Simulation summary

1. Sc₂Zr₃Ti₃P₄ (space group Pmn2₁), 2 + 2 superlattice: r²SCAN formation energy per atom -1.1 eV per atom
2. Zr2Pt2GaBi (space group I-42d), (110) surface, 11.2 Å film: HSEsol+SOC (remark: doubtful: the gap is so narrow that the bands may be crossed or inverted) calculated lowest direct bandgap 0.163 eV
3. ScInTe2 (space group P-3m1), 1 + 1 superlattice: PET-OMat-S (machine-learned potential) average volume per atom 32 Å³ per atom
4. Sr₂MgPt₂ (space group Immm): r²SCAN G-modulus 30.0 GPa, Young's modulus of elasticity 77.7 GPa, Poisson's ratio 0.30, mass per unit volume 7.94 g cm⁻³, modulus of hydrostatic compression 63.1 GPa, A^U 0.14
5. CdZn₃Se₄ (space group P-4m2), In_Cd center: HSE (+1/0) charge transition level above the VBM 2.09 eV, (+1/0) charge transition level below the CBM 0.02 eV
6. orthorhombic MgSiN₂ (010) grown on rhombohedral Ga₂O₃ (01-12): r²SCAN+rVV10 work of separation W_sep 3.47 J m⁻², minimum distance across the interface d_min 1.68 angstrom, interface dipole (ID) -0.710 eV
7. TlZnI₃ (space group C2/m): r²SCAN median of the energy distribution of optical transitions 5.797 eV
8. Sr₂BiSe₄ (space group Pbam): r²SCAN+rVV10 lightness (L*) 52, a* (CIELAB colour) 3, b* value -13, C* 13
9. MgLa₂SnO₆ (space group R-3), Hf_La center, 1 in 6: PET-OMat-S (machine-learned potential) energy of substitution 1.4 eV
10. HfTiNb₆ (space group Cmmm): r²SCAN average QTAIM charge of Hf 0.61 e, average QTAIM charge of Ti 0.88 e, average QTAIM charge of Nb -0.25 e
11. CuBe₂GaS₄ (space group I-42m): r²SCAN √⟨u²⟩ per Cartesian component for Cu at 0 K 0.048 angstrom, √⟨u²⟩ per Cartesian component for Be at 0 K 0.068 angstrom, √⟨u²⟩ per Cartesian component for Ga at 0 K 0.041 angstrom, √⟨u²⟩ per Cartesian component for S at 0 K 0.047 angstrom
12. Ruddlesden-Popper dicalcium manganate (space group I4₁/acd): r²SCAN+U maximum on-site magnetic moment 2.50 μ_B, saturation magnetic polarisation J_s 0.00 T, energetic preference for ferromagnetism over the lowest-lying alternative ordering -34 meV per magnetic atom; vs measured: ordered moment = 2.6 μB (for Mn, 1.5 K, neutron powder diffraction)
13. ZnSb₂O₄ (zinc antimonite) (space group P4₂/mbc): r²SCAN mass per unit volume 5.68 g cm⁻³, E_hull (compound itself excluded from the hull) -8 meV per atom, atomization energy per atom 4.04 eV per atom
14. Ti₆Mo₂Zn (space group C2/m): r²SCAN formation energy per atom -0.1 eV per atom
15. Cr2(PO4)3 (space group R-3): r²SCAN+U plasma energy 0.70 eV, Fermi-surface rms average of v_F 0.94 ×10⁵ m/s, ρλ 103 ×10⁻¹⁶ Ω m², lowest Drude plasma frequency 0.59 eV, largest principal plasma frequency 0.75 eV, best-axis ρλ 91.8 ×10⁻¹⁶ Ω m²
16. CaIr₂B₂ (space group Fddd), electrons as charge carriers: r²SCAN with spin–orbit coupling (remark: The undoped crystal's own electrons and holes change the coefficient by 10 μV/K or more up to 10²¹ per cm³ at 300 K, up to 10²¹ at 600 K and up to 10²¹ at 900 K, and the second set's often at heavier doping and lower temperature too. Those values, of which some even have their sign reversed, hang on the overlap, and on giving electrons and holes the same relaxation time. r2SCAN can close a real gap. HSE06 gives these bands no gap) Seebeck coefficient S at T = 300 K and doping concentration 1e+18 cm⁻³ 11 μV K⁻¹, Seebeck coefficient S at T = 300 K and doping concentration 1e+19 cm⁻³ 11 μV K⁻¹, Seebeck coefficient S at T = 300 K and doping concentration 1e+20 cm⁻³ 10 μV K⁻¹, Seebeck coefficient S at T = 300 K and doping concentration 1e+21 cm⁻³ 8 μV K⁻¹
17. Immm Sr2PdO3(001) on F-43m BP(110): r²SCAN+rVV10 work of separation W_sep 0.51 J m⁻², minimum distance across the interface d_min 3.12 angstrom, interface dipole (ID) -1.82 eV
18. RbAu(SO₄)₂ (space group P-1), at 300 K: r²SCAN median mean free path of heat-carrying phonons 3.1 nm, thermal-conductivity-weighted median phonon group velocity 1.7 km s⁻¹, median lifetime of heat-carrying phonons 2.3 ps
19. ZrIrNiSn (space group R3m), -1.2% uniaxial strain along [11-20]: LDA (VWN) density of states within about 0.2 eV of the Fermi energy 0.681 states/eV per atom, ⟨v_F⟩ 3.494 10⁵ m/s
20. Zn₂Sc₂O₅ (space group R3m): r²SCAN phonon thermal conductivity κ_ph in the direction where it is highest, from the Boltzmann equation with r2SCAN at 300 K 11.92 W/m·K
21. (10-10) Zr₃MnAl₃Si₂ surface (space group P-62m), 22.7 Å film: r²SCAN work function Φ 3.6 eV
22. K₂Ca₃Si₃O₁₀ (space group P-1): r²SCAN formation energy per atom -3.1 eV per atom
23. Mg₂NiRuSb₂ (space group Ibam): r²SCAN wavelength at the reflectance minimum 480 nm, R at the reflectance dip 32 %
24. MnTiO₃ (manganese titanate) (space group R3c), at 300 K: r²SCAN+U 50% quantile of the κ_L-weighted phonon frequency distribution 81 cm-1, 90% quantile of the κ_L-weighted phonon frequency distribution 228 cm-1